DFT (PBEsol) gives alpha-zirconium a density of 6.741 g/cm³, a mean distance to the nearest neighbour of 3.150 Å, a lattice constant a of 3.186 Å, a lattice constant c of 5.114 Å and a mean distance from the Zr site to its 12 nearest neighbours of 3.168 Å. In experiments on Zr (P63/mmc), the density is 6.53 g/cm³ (hcp, 293 K) and a = 3.23, c = 5.14 Å (hcp, 298 K).
HSE06 hybrid DFT gives calcite-type indium(III) borate a calculated band gap of 4.7 eV. In experiments on InBO3 (R-3c), the band gap is 5.3 eV (calcite type, powder).
AM05 gives AuCu3-type LaPd3 a lowest optical phonon at the zone centre (negative if imaginary) of 104.2 cm⁻¹.
DFT (PBE) gives NiB2S2 in P3m1 a density of 4.16 g/cm³, an energy above competing phases of 360 meV/atom and a cohesive energy of 4.70 eV/atom.
DFT (PBEsol) gives delafossite ScCuO2 in R-3m (remark: without LO-TO splitting) a top optical phonon of 693 cm⁻¹.
DFT (PBE) predicts that Mn6Os7Ga16 in Fm-3m has a largest spin moment on one atom of 3.060 μB.
DFT (PBEsol) gives hcp osmium (biaxially strained by +0.8% in the (0001) plane) a strain normal to the (0001) plane of -0.405 %.
r2SCAN meta-GGA predicts that CsKPdI6 in F-43m has a density of 3.84 g/cm³, an energy above competing phases of 159 meV/atom and a cohesive energy of 2.21 eV/atom.
HSE06 hybrid DFT gives Se substituting for I in a sheet of ZnI2 (1 in 24) a calculated widest gap near the Fermi level of 2.205 eV, a calculated gap between filled and empty levels of 1.644 eV, a net spin moment of the cell of 1 μB and a largest spin moment on one atom of 0.502 μB.
DFT (PBE) gives rhombohedral barium metatitanate in No. 160 a static permittivity of 31. Measurements on it find a static permittivity of 500 (trigonal perovskite, 173 to 203 K, approximate, below 100 MHz).
r²SCAN+rVV10 predicts that Eu(PF6)Cl in No. 194 has a density of 4.18 g/cm³, an energy above competing phases of 14 meV/atom and a cohesive energy of 4.49 eV/atom.
r2SCAN meta-GGA predicts that Mn2FeNi in P4mm has a volume of 13 Å³ per atom.
DFT (PBE) predicts that BeB2CN4 in No. 82 has a volume of 6 Å³ per atom.
r²SCAN+rVV10 gives Rb2PdSe2 in Immm a Fröhlich coupling α of the electrons of 1.77, a binding of the electrons' large polaron of 28.4 meV, a mean energy of the longitudinal polar phonons of 16 meV and a static permittivity behind the polarons of 8.6.
PBE0@PBE gives a freestanding sheet of ordered W0.5Mo0.5S2 in No. 12 (1L) a calculated smallest direct gap of 3.027 eV. In the lab, bulk W0.5Mo0.5S2 (alloy, P63/mmc) shows a smallest direct gap of 1.92 eV (80 K, reflectance).
PET-MAD-S 1.6 (machine-learned potential) gives AuCu3-type YIn3 (constrained to the YSn3 lattice) a shear modulus (Hill average) of 21.95 GPa, a Young's modulus (Hill average) of 56.51 GPa, an elastic constant C11 of 68.33 GPa, an elastic constant C12 of 32.33 GPa, an elastic constant C44 of 25.05 GPa and a Poisson's ratio (Hill average) of 0.287.
DFT (PBEsol) predicts that ordered Mg0.5Hg0.5S in No. 115 has an elastic constant C13 of 51.97 GPa, an elastic constant C33 of 65.24 GPa, an elastic constant C44 of 24.55 GPa, a Poisson's ratio (Hill average) of 0.370, a longitudinal speed of sound in a polycrystal of 4.016 km/s and a transverse speed of sound in a polycrystal of 1.824 km/s.
r²SCAN+rVV10 gives cubic potassium hexabromotellurate(IV) a density of 3.80 g/cm³, an energy above competing phases of 23 meV/atom and a cohesive energy of 2.60 eV/atom.
PW91 predicts that ZrIr3 in P63/mmc has an energy of formation of -0.7 eV per atom.
r2SCAN meta-GGA gives Rb3CrO4F in I4/mcm an energy to give off O2 of 5.58 eV per molecule and a mass that the first step gives off as O2 of 3.4 %.
r2SCAN meta-GGA predicts that NiAu2Zn in No. 123 has a density of 14.67 g/cm³, an energy above competing phases of 21 meV/atom, a cohesive energy of 3.36 eV/atom and a states at Fermi level of 0.26 per eV per atom.
r2SCAN meta-GGA predicts that MnAg10O2 in No. 166 has a density of 9.48 g/cm³, an energy above competing phases of 25 meV/atom, a cohesive energy of 3.33 eV/atom and a states at Fermi level of 0.30 per eV per atom.
PET-OMAD-S (machine-learned potential) gives half-Heusler LiAlGe an energy of formation of -0.3 eV per atom.
r²SCAN+rVV10, averaged at 300 K predicts that anti-Ruddlesden-Popper Ba4Sb2O in No. 139 has a mean hole mass of 0.37 mₑ.